DFT results

- Ni7Pt5 (P2): r2SCAN meta-GGA volume 12.9 Å³/atom
- FeSn₂ (C2/m, no. 12): r2SCAN meta-GGA volume 21.3 Å³/atom; vs experiment: FeSn2 (I4/mcm): volume = 18.92 Å³/atom (295 K, diffraction)